Calculated properties

Q: What does r²SCAN+rVV10 give for amorphous In75Ga25 oxide (remark: a learned potential made the glass)?
A: The Cahill-Pohl minimum thermal conductivity at 300 K is 0.88 W/(m K), the Cahill-Pohl minimum thermal conductivity at high temperature is 0.97 W/(m K), the longitudinal speed of sound is 4.76 km/s and the transverse speed of sound is 2.44 km/s.

Task: estimate the HSE06 with spin–orbit coupling result for BiSe2 in C2/m.
Answer: undoped carriers of each sign (600 K) 2.9e+16 per cm³ and undoped carriers of each sign (900 K) 7.6e+17 per cm³

Q: What does DFT (r2SCAN) give for Sc2IrGa3 in P63/mmc?
A: The mean Bader basin volume (Sc) is 11.8 Å³, the mean Bader basin volume (Ir) is 25.2 Å³ and the mean Bader basin volume (Ga) is 16.9 Å³.

Task: estimate the DFT (PBEsol) result for InTl3Ba4As4 in Cm.
Answer: mean distance from As to its 6 nearest neighbours 3.057 Å

Q: What does DFT (r2SCAN) give for AlFe6Ge in P4/mmm?
A: The rms displacement along one axis at 0 K (Fe) is 0.040 Å, the rms displacement along one axis at 0 K (Al) is 0.047 Å and the rms displacement along one axis at 0 K (Ge) is 0.038 Å.

Task: estimate the DFT (r2SCAN) result for Ba(SCN)Cl in P21/m (remark: without LO-TO splitting).
Answer: highest zone-center phonon 2113 cm-1

Task: estimate the PET-OMAD-S (machine-learned potential) result for TiSiC2 in R3m (R3m chemical order, 12% hetero-pairs).
Answer: energy relative to the R3m order with 25% unlike pairs -24.17 meV/atom

Task: estimate the hybrid DFT (HSE06) result for GaCuGeSiAs4 in I-4.
Answer: computed least direct gap 1.07 eV and density 5.11 g/cm³

Q: What does DFT (r2SCAN) give for YSc2Ru2 in P4/mbm?
A: The interband ε2 (0.5 eV) is 27, the interband ε2 (0.75 eV) is 56, the interband ε2 (1 eV) is 45, the interband ε2 (1.25 eV) is 31, the interband ε2 (1.5 eV) is 32 and the interband ε2 (2 eV) is 22.

Q: What does DFT (r2SCAN) give for AlZnTiSc in I-4m2?
A: The states at the Fermi level is 0.36 per eV per atom.

Q: What does DFT (r2SCAN) give for Ga2Sb4N3As3 in Pmm2 (lattice parameters set to Ga2Al4N3As3 values)?
A: The density of states within about 0.4 eV of the Fermi level is 0.322 states/eV per atom.

Task: estimate the r²SCAN+rVV10 result for PuPbRb2Te4 in P2/m.
Answer: energy above hull 29 meV/atom, cohesive energy 3.39 eV/atom, density 6.07 g/cm³ and formation energy with spin-orbit coupling -1.055 eV/atom

Q: What does DFT (r2SCAN) give for ytterbium orthoborate in R-3c?
A: The log moment slope with log volume is 0.03 and the hydrostatic bulk modulus is 147 GPa.

Q: What does hybrid DFT (HSE06) give for rock-salt samarium monobismuthide?
A: The undoped conductivity over relaxation time (300 K) is 120 ×10¹⁸ per Ω m s, the undoped conductivity over relaxation time (600 K) is 120 ×10¹⁸ per Ω m s and the undoped conductivity over relaxation time (900 K) is 120 ×10¹⁸ per Ω m s.

Q: What does r²SCAN+rVV10 shifted to the HSE06 gap give for Sc2CaSe4 in Fd-3m?
A: The direct absorption at 589 nm is 0.00 per μm and the efficiency of an ideal solar cell 0.5 μm thick by direct absorption is 7.8 %.

Task: estimate the DFT (r2SCAN) result for AuIrLa4 in P21/m.
Answer: states at the Fermi level 1.10 per eV per atom

Task: estimate the r²SCAN+U shifted to the HSE06 gap result for MnMg14CaO16 in Pmmm.
Answer: refractive index at 589 nm (along a) 1.76, refractive index at 589 nm (along b) 1.75 and refractive index at 589 nm (along c) 1.75

Task: estimate the DFT (r2SCAN) result for SnAuAg2 in I-4m2.
Answer: colour CIELAB (L*) 85, colour CIELAB (a*) 2, colour CIELAB (b*) -1 and colour CIELAB (C*) 2

Q: What does r²SCAN+D3(BJ)-ATM give for K3Rb3Te2SSe3 in R3?
A: The hole mass (harmonic mean over directions) is 1.787 m_e, the highest zone-centre vibration of the computed cell is 349.8 cm⁻¹ and the energy of mixing from RbKTeSe and RbKSSe in the P3m1 structure is 7.346 meV/atom.

Q: What does DFT (r2SCAN) give for the (110) SnSrF6 surface in Fm-3m (terminated by 2 F over SrSnF2)?
A: The outer atoms move out from slab middle (F) is -0.08 Å.

Q: What does r²SCAN+rVV10 with HSE06 band edges give for nitrogen replacing sulfur (N_S) in niobium trisulphide-I (most favourable growth environment for this defect, position 2i, (x, y, z) = (0.04, 0.13, 0.84))?
A: The formation energy with Fermi level in mid gap is 1.93 eV.

Q: What does DFT (r2SCAN) give for Mg4ScPS4 in I4/m?
A: The volume is 18.1 Å³/atom.

Q: What does hybrid DFT (HSE06) give for chlorine replacing selenium (Cl_Se) in VAgK2Se4 in Fddd (substitution level 1/16)?
A: The change in volume per atom is 1.424 %.

Task: estimate the hybrid DFT (HSE06) result for tin replacing silicon (Sn_Si) in β-trisilicon tetranitride.
Answer: transition level above valence band (0/-2) 4.28 eV and transition level below conduction band (0/-2) 1.50 eV

Task: estimate the DFT (r2SCAN) result for AlGaNi6 in P4/mmm.
Answer: formation energy -0.35 eV/atom

Task: estimate the vdW-DF3-opt1 result for C11H12FIN4O3 in P1 (under 1 GPa pressure).
Answer: computed smallest direct gap 2.921 eV

Q: What does r²SCAN+U give for MnLi2F5 in C2/c?
A: The volume is 10.5 Å³/atom.
As measured, MnLi2F5 (C2/c) has a volume of 10.62 Å³/atom (diffraction).

Task: estimate the r²SCAN+rVV10 result for the Ag(110)/monolayer h-BN contact.
Answer: unrelaxed work of separation 0.401 J/m², spacing 3.019 Å, work function of the contact 4.187 eV and change of vacuum level on adding the sheet -0.845 eV

Q: What does DFT (r2SCAN) give for VYS3 in Pnma (for T = 300 K)?
A: The frequency below which heat is carried (50%) is 55 cm-1 and the frequency below which heat is carried (90%) is 183 cm-1.

Q: What does DFT (r2SCAN) give for K2CaCr2O8·2H2O in P-1?
A: The electron density of states mass is 5.8 m_e, the effective density of conduction states at 300 K is 3.5e+20 per cm³, the distance to the next conduction band is 0.02 eV, the hole mass is 9.8 m_e, the hole density of states mass is 15 m_e and the effective density of valence states at 300 K is 1.4e+21 per cm³.

Q: What does r²SCAN+rVV10 give for Cs4HfSe4 in I-42m?
A: The energy above hull is 29 meV/atom, the cohesive energy is 3.82 eV/atom, the density is 4.54 g/cm³ and the formation energy with spin-orbit coupling is -1.527 eV/atom.

Q: What does r²SCAN+U give for VB2O4 in C2/c?
A: The magnetic moment is 0.00 μB/atom.